[PBE+D4] antifluorite Rb2S (Fm-3m): electron effective mass = 0.34 mₑ
[r2SCAN+rVV10] monoclinic AgBrCl (C2/m): calculated density = 5.00 g/cc, energy relative to competing phases = 34 meV per atom, cohesive energy = 2.41 eV atom⁻¹
[r2SCAN] monoclinic CoCsO₂ (C2/c): calculated density = 4.87 g/cc, energy relative to competing phases = -15 meV per atom, cohesive energy = 4.23 eV atom⁻¹
[HSE06] NaNbF6 (Fm-3m): theoretical minimum direct band gap = 7.78 eV, calculated density = 2.56 g/cc, energy relative to competing phases = -77 meV per atom
[PBEsol] B1 ZrN, +1.5% [110] uniaxial strain: λ = 0.701, electron MFP at room temperature = 5.931 nm; vs experiment: unstrained ZrN (Fm-3m): electron–phonon coupling constant 0.67
[PET-MAD-S 1.6+D3(BJ) (machine-learned potential)] monoclinic Bi₂Sb₂Se₃Te₃ (Pm), two-dimensional structure, N = 2 layers: cleaving energy = 0.33 J/m^2
[PBE] V5CAs3 (P63/mcm): cell volume per atom = 12.9 Å3/atom
[r2SCAN] cubic Laves phase Pt₂Ca: cell volume per atom = 18.7 Å3/atom
[WC] hexagonal NiIrRu₂ (P6̄m2): theoretical E_gap = 0.00 eV
[r2SCAN] wolframite-type TaScO₄: optical dielectric constant calculated with r2SCAN = 4.66
[PBEsol] tetragonal InZrN₂ (P4/mmm): cell volume per atom = 12.4 Å3/atom
[r2SCAN+U] Fe2SiO5 (I41/amd): ΔH_f = -2.18 eV atom⁻¹
[r2SCAN] hexagonal VN (P6₃/mmc), spin polarisation off: cell volume per atom = 8.6 Å3/atom; vs experiment: VN (Fm-3m): volume 8.77 Å³/atom (diffraction)
[rev-vdW-DF2] rhombohedral MgPbSe₂ (R3̄m): magnetic moment = 0.00 μB per atom
[r2SCAN+rVV10] hexagonal Bi (P6/mmm): cell volume per atom = 32.5 Å3/atom; vs experiment: Bi (R-3m): volume 35.39 Å³/atom (diffraction)
[PET-OMat-S (machine-learned potential)] tetragonal NiPd₂Si₆ (I4/mmm): softest optical mode frequency at q = 0 (negative if unstable) = 64.27 1/cm
[PBE] cubic Ir₂VMg (Fm3̄m): maximum local magnetic moment = 0.79 Bohr magnetons, spontaneous magnetization = 0.19 T, modulus of the electron spin polarization P(E_F) = 88 %, energy of the lowest non-ferromagnetic order relative to the ferromagnetic state = 3.7 meV per magnetic atom
[PBEsol] hexagonal Na3Sb (P63/mmc), -2% biaxial strain in the (0001) plane: cell volume per atom = 27.7 Å3/atom; vs experiment: unstrained Na3Sb (P63/mmc): volume 29.48 Å³/atom (diffraction)
[r2SCAN+rVV10] LaMg3Sb3 (R-3): calculated density = 4.44 g/cc, energy relative to competing phases = 0 meV per atom, cohesive energy = 3.37 eV atom⁻¹
[PBE] monoclinic ZrCl₄ (P2/c): calculated density = 2.16 g/cc, energy relative to competing phases = -415 meV per atom, cohesive energy = 4.25 eV atom⁻¹; vs experiment: ZrCl4 (phase not stated): density 2.8 g/cm³ (monoclinic)
[PBEsol] rhombohedral ordered Sc₀.₅In₀.₅N (R3̄m): ΔH_f = -0.95 eV atom⁻¹
[PBE+D3(BJ)] monoclinic VScAs₂Br₂ (Pm), two-dimensional structure, 1-layer-thick film: cleaving energy = 0.41 J/m^2
[r2SCAN+rVV10] vacancy-ordered double perovskite ZrCs₂Br₆ (Fm3̄m): magnetic moment = 0.00 μB per atom
[r2SCAN] cubic ZnSc₃O (Pm3̄m): room-temperature resistivity = 23.7 μΩ-cm